Calculated properties

When VRh (space group Cmmm) is calculated with PET-OMAD-S (machine-learned potential), the lowest optical phonon frequency at Γ (imaginary shown as negative) is 130.8 cm⁻¹, the direction-averaged CLTE at 300 K is 8.368 ppm/K, the macroscopic Grüneisen parameter at 300 K is 2.059, the heat capacity at 300 K under constant pressure is 46.98 J/(mol K) and the entropy at 298.15 K is 58.22 J/(mol K).
When TiVN2 (space group R-3m) is calculated with r2SCAN, harmonic, the r²SCAN minimum phonon frequency (negative if imaginary, otherwise set to 0) is 0 cm⁻¹, the r²SCAN maximum phonon frequency ω_max is 637 cm⁻¹, the phonon DOS centroid (r2SCAN) is 394 cm⁻¹, the ratio of the frequencies just above and just below the lowest phonon gap in r2SCAN (1 for a gapless spectrum) is 1.22, the vibrational zero-point energy at the r²SCAN level is 73.2 meV/atom and the r2SCAN vibrational entropy at 298 K is 62.4 J/(mol K).
When L10 CoPt (space group P4/mmm) (-1.5% biaxial strain in the (001) plane) is calculated with PBEsol+DMFT, the electronic specific heat coefficient is 33.08 mJ/(mol K²).
We ran DFT (r2SCAN) on YbPd (space group Pm-3m) and found that its hull distance is 16 meV/atom, its cohesive energy Ec is 3.89 eV atom⁻¹, its total density of states (TDOS) at EF is 2.22 per eV per atom, its band-structure Sommerfeld coefficient γ_band is 10.48 mJ/(mol K²), its D_calc is 11.15 g/cm^3 and its spin-orbit-corrected formation energy per atom is -0.857 eV atom⁻¹. When it is measured, the Sommerfeld coefficient is 220 mJ/(mol K²) (CsCl-type, polycrystal, residual C/T as T approaches 0 K, in magnetically ordered state, approximate, specific heat) and the formation enthalpy is -132 kJ/mol, or -0.684 eV/atom (Knudsen effusion mass loss and mass spectrometry).
We ran r2SCAN+U on MnAlCrO4 spinel (space group Imma) and found that its phonon contribution to the entropy (T = 50 K) is 2.8 J/(mol K), its phonon contribution to the entropy (T = 100 K) is 16.1 J/(mol K), its phonon contribution to the entropy (T = 200 K) is 57.4 J/(mol K), its phonon contribution to the entropy (T = 298 K) is 100.8 J/(mol K), its phonon contribution to the entropy (T = 600 K) is 200.9 J/(mol K) and its phonon contribution to the entropy (T = 1000 K) is 285.6 J/(mol K).
When Cu2BeGeS4 (space group I-42m) is calculated with DFT (r2SCAN), the average atomic volume at 300 K is 17.36 Å³/atom, the mass density at 300 K is 4.03 g/cm^3, the B_static is 88 GPa, the bulk modulus K at T = 0 K is 86 GPa, the bulk modulus K at T = 300 K is 84 GPa and the heat capacity at constant pressure (T = 300 K) is 175.2 J/(mol K).
When AgCrF4 (space group P21/c) is calculated with r2SCAN+U, the isochoric heat capacity CV at T = 50 K is 33.0 J/(mol K), the isochoric heat capacity CV at T = 100 K is 66.6 J/(mol K), the isochoric heat capacity CV at T = 200 K is 106.8 J/(mol K), the isochoric heat capacity CV at T = 298 K is 125.4 J/(mol K), the isochoric heat capacity CV at T = 600 K is 142.8 J/(mol K) and the isochoric heat capacity CV at T = 1000 K is 147.0 J/(mol K).
When MnCo2Zn (space group Imm2) is calculated with DFT (r2SCAN), the hull distance is 41 meV/atom, the cohesive energy Ec is 3.63 eV atom⁻¹, the total density of states (TDOS) at EF is 0.41 per eV per atom, the band-structure Sommerfeld coefficient γ_band is 3.84 mJ/(mol K²) and the D_calc is 8.08 g/cm^3.